Compound & Symmetry & System & Functional & Result & measured \\
\hline
LuPaO4 & I41/amd, tetragonal & - & DD-r2SCANH with spin-orbit coupling & calculated energy gap 4.75 eV & - \\
Cs2U2O7 & C2/m, monoclinic & gap: HSE06, wavelength: 589, thickness: 500 & PBEsol with independent particles and HSE06's gap & IPA optical dielectric constant 3.79 & - \\
LiCu2Zn & Fm-3m, cubic & - & PBEsol & elastic stiffness constant C44 76.67 GPa; Poisson's ratio (Hill) 0.366 & - \\
BaIBr & Pnma, orthorhombic & - & r2SCAN+rVV10 & εs 8.7 & static permittivity = 9.93 (orthorhombic, capacitance measurement) \\
YbGa4 & C2/m & - & r2SCAN & mass density 7.76 g/cm³; decomposition energy ΔEd (compound minus competing phases) -7 meV atom⁻¹; cohesive energy 3.10 eV per atom; D(EF) 0.24 per eV per atom & - \\
CsRb2GaO3 & C2/m & - & r2SCAN+rVV10 & formation energy per atom -1.78 eV per atom & - \\
Ti4Fe3Re & Im-3m, cubic & - & PBEsol & mass density 8.670 g/cm³; mean NN distance 2.569 Å; lattice parameter a 5.933 Å; average nearest-neighbor distance around Re (CN = 8) 2.569 Å; average nearest-neighbor distance around Fe (CN = 8) 2.569 Å & - \\
TiSnS2 & R-3m & - & r2SCAN & mass density 4.51 g/cm³; decomposition energy ΔEd (compound minus competing phases) 34 meV atom⁻¹; cohesive energy 4.58 eV per atom; D(EF) 0.57 per eV per atom & - \\
KNiO3 & P63/mmc, hexagonal & - & r2SCAN & net magnetic moment μ 0.20 μB/atom & - \\
AuIn2 & Fm-3m, cubic & +1% strain along [001], no Poisson relaxation & PBEsol & in-plane ρλ product 11.37 10⁻¹⁶ Ω m²; c-axis resistivity–mean free path product 11.12 10⁻¹⁶ Ω m²; E_strain 0.448 meV atom⁻¹; uniaxial stress (+ tensile, − compressive) 0.786 GPa & - \\
antifluorite Li2Te & - & - & r2SCAN+D3(BJ) & me* 0.35 m0 & - \\
BeB2S4 & Pc, monoclinic & - & r2SCAN & mass density 2.64 g/cm³; decomposition energy ΔEd (compound minus competing phases) 37 meV atom⁻¹; cohesive energy 4.66 eV per atom & - \\
Cd(NO3)Cl & Pc, monoclinic & - & r2SCAN & electronic dielectric permittivity εel (r2SCAN meta-GGA) 2.90 & - \\
body-centered cubic Ta & - & (001) plane strained biaxially by +1.5% & PET-MAD-S 1.6 (machine-learned potential) & E_strain 2.990 meV atom⁻¹; avg. in-plane stress (+ = tension) 1.716 GPa & - \\
Si: the Si(001) surface with 1 C and 2 H added, and 2 Si removed, structure 9b166e & - & - & PBEsol & total energy change from the initial state -0.63 eV & - \\
YRh2Ge2 & I4/mmm & - & PBE & mean atomic volume 17.8 Å^3/atom & volume = 17.18 Å³/atom (diffraction) \\